Task: estimate the r²SCAN result for CrNiP (space group Pnma).
Answer: states at the Fermi level per eV per atom of its element (Cr 3d) 0.23, states at the Fermi level per eV per atom of its element (Ni 3d) 0.093 and states at the Fermi level per eV per atom of its element (P 3p) 0.080

Task: estimate the r²SCAN+rVV10 result for C14H10CdN6S2 (space group P-1).
Answer: layer thickness between outermost nuclei 7.10 Å, layer spacing in the crystal 6.75 Å and shortest contact between layers 2.29 Å

Q: What does r²SCAN give for Zn8Mg3Ca (space group P3m1)?
A: The unscreened plasma energy of free electrons is 4.79 eV, the least unscreened plasma energy over polarisations is 4.55 eV, the lowest plasmon is 11.98 eV, the plasmonic quality −ε1/ε2 at 633 nm is 0.72, the sunlight absorbed by an opaque piece is 25 % and the daylight through a 10 nm film is 14 %.

Task: estimate the r²SCAN+rVV10 result for gallium(II) sulfide (space group R-3m) (600 K).
Answer: lattice thermal conductivity 10 W/(m K), isotopically pure lattice thermal conductivity 10 W/(m K), lattice thermal conductivity in 100 nm grains 6.5 W/(m K), lattice thermal diffusivity 5.5 mm²/s, isochoric heat capacity 1.86 MJ/(m³ K) and heat capacity weighted anharmonic linewidth percent of frequency 1.3

Task: estimate the r²SCAN+rVV10 with HSE06 band edges result for V_Au in rubidium tetrabromoaurate (space group P21/c) (in equilibrium with the host's decomposition products).
Answer: formation energy with Fermi level in mid gap 1.57 eV

Q: What does r²SCAN+rVV10 give for C8H11ClOPtS (space group P-1)?
A: The field gradient Vzz (O) is 14.9 ×10²¹ V/m², the field gradient's asymmetry (O) is 0.08, the quadrupole coupling size (O) is 9.21 MHz, the highest NQR line (O) is 2.76 MHz, the field gradient Vzz (S) is -7.70 ×10²¹ V/m² and the field gradient's asymmetry (S) is 0.56.

Q: What does r²SCAN give for Ag2BiAlS4 (space group Pmn21)?
A: The mean phonon frequency (Ag) is 66 cm-1, the mean phonon frequency (Bi) is 73 cm-1, the mean phonon frequency (Al) is 324 cm-1 and the mean phonon frequency (S) is 234 cm-1.

Q: What does optB86b-vdW give for alpha-Pd3Nb (biaxially strained by -0.5% in the (110) plane)?
A: The density of states within about 0.2 eV of the Fermi level is 0.492 states/eV per atom, the mean Fermi velocity is 4.477 10⁵ m/s, the energy relative to the unstrained cell is 0.959 meV/atom and the mean in-plane stress, positive in tension is -1.967 GPa.

Q: What does AM05 give for NiAs-type MgTe (space group P63/mmc) (+3% biaxial strain in the (11-20) plane)?
A: The energy relative to the unstrained cell is 12.42 meV/atom and the mean in-plane stress, positive in tension is 2.498 GPa.

Q: What does r²SCAN give for Al2Pd8Zr (space group Immm)?
A: The states at the Fermi level per eV per atom of its element (Zr 4d) is 0.59, the states at the Fermi level per eV per atom of its element (Pd 4d) is 0.18 and the states at the Fermi level per eV per atom of its element (Al 3p) is 0.36.

Task: estimate the r²SCAN result for IrNi3N (space group Pm-3m).
Answer: bulk modulus 269 GPa

Task: estimate the AM05 result for RhNi2Cr (space group P4/mmm).
Answer: density of states within about 0.4 eV of the Fermi level 1.305 states/eV per atom, spin polarisation near the Fermi level 52.99 % and largest spin moment on one atom 1.996 μB

Task: estimate the PET-OMat-S (machine-learned potential) result for Ru2LaAlGe2 (space group P4mm) (remark: without LO-TO splitting).
Answer: top optical phonon 264 cm-1

Task: estimate the r²SCAN+rVV10 result for K2HI (space group Pnma).
Answer: energy above hull 20 meV/atom, cohesive energy 2.39 eV/atom, density 2.67 g/cm³ and formation energy with spin-orbit coupling -0.974 eV/atom

Task: estimate the HSE result for Hf2NbAs (space group P4/mmm).
Answer: elastic Debye temperature 337.2 K

Q: What does AM05 give for ZnTa2O6 (space group P42/mnm)?
A: The volume is 11.5 Å³/atom.
When ZnTa2O6 (Pbcn) is measured, the volume is 11.32 Å³/atom (diffraction).

Task: estimate the r²SCAN+rVV10 result for C20H14SSe (space group P-1).
Answer: energy of formation 0.05 eV/atom

Q: What does r²SCAN+rVV10 with HSE06 band edges give for SiO2 (101) (P41212) contacted by fluorite-type NiSi2 (111) (remark: this method failed a lab check: a barrier's change between two metals on one substrate)?
A: The electron barrier is 3.28 eV and the hole barrier is 4.27 eV.

Task: estimate the r²SCAN+rVV10 result for AuRb2SbS4 (space group Pbcm).
Answer: energy above hull 10 meV/atom, cohesive energy 3.35 eV/atom, density 4.27 g/cm³ and formation energy with spin-orbit coupling -0.768 eV/atom

Q: What does r²SCAN give for AlMn8Zr3 (space group P3m1)?
A: The elastic constant (C11) is 171 GPa, the elastic constant (C12) is 28.1 GPa, the elastic constant (C13) is 28.2 GPa, the elastic constant (C33) is 186 GPa, the elastic constant (C44) is 58.2 GPa and the elastic constant (C14) is 1.6 GPa.

Q: What does r²SCAN+rVV10 give for KFr2As (space group P63/mmc)?
A: The energy of formation is -0.42 eV/atom.

Task: estimate the PET-OMat-S (machine-learned potential) result for Sn2As2Te5 (space group Cm) (on the lattice of Sn2Sb2Te5).
Answer: lowest optical phonon at the zone centre (negative if imaginary) -82.49 cm⁻¹

Task: estimate the r²SCAN result for Sc3Y2Si4 (space group P21/c).
Answer: mean Bader charge (Y) 1.58 e, mean Bader charge (Sc) 1.47 e and mean Bader charge (Si) -1.89 e

Task: estimate the r²SCAN result for Mo3V2 (space group R-3m).
Answer: plasma frequency 5.90 eV, rms Fermi velocity 5.78 ×10⁵ m/s, resistivity times mean free path 8.97 ×10⁻¹⁶ Ω m², lowest plasma frequency 5.12 eV, highest plasma frequency 6.25 eV and resistivity times mean free path along best axis 8.24 ×10⁻¹⁶ Ω m²

Task: estimate the r²SCAN+rVV10 result for MgTlTeI (space group P3m1).
Answer: field gradient Vzz (Te) -5.40 ×10²¹ V/m², field gradient's asymmetry (Te) 0.00, field gradient Vzz (I) 22.9 ×10²¹ V/m², field gradient's asymmetry (I) 0.00, quadrupole coupling size (I) 382 MHz and highest NQR line (I) 115 MHz

Q: What does r²SCAN+rVV10 give for the (0001) ordered Sn0.5Ge0.5Te surface (space group R-3m) (half a plane of Sn termination above Te)?
A: The outer atoms move out from slab middle (Sn) is -0.30 Å.

Q: What does GGA-PBEsol give for P substituting for S in UOS (space group P4/nmm) (1 in 8)?
A: The lattice constant a is 3.736 Å, the lattice constant c is 6.613 Å, the mean distance from the doped site to its 13 nearest neighbours is 3.015 Å and the change in volume per atom is -0.362 %.

Task: estimate the r²SCAN result for Hf3S5Se (space group Cm) (remark: doubtful).
Answer: mean electron mass 0.59 m_e

Task: estimate the HSE result for Li3Zn2SbO6 (space group C2/m).
Answer: computed least direct gap 4.71 eV, computed band gap with spin-orbit coupling 4.55 eV and computed least direct gap with spin-orbit coupling 4.72 eV

Task: estimate the r²SCAN+U ΔSCF, scaled to measurement result for kukharenkoite-(La) (Ba2LaC3O9F).
Answer: estimated energy of Ce³⁺'s lowest 4f-5d absorption 4.62 eV

Task: estimate the r²SCAN+U result for V3Mg2Pb2TlO12 (space group I41/acd).
Answer: shear modulus 45 GPa and Young's modulus 117 GPa

Task: estimate the r²SCAN result for Al4CoFe2 (space group I4/mmm).
Answer: largest atomic moment 1.87 μB, magnetisation 0.27 T and size of the spin polarisation at Fermi level 5 %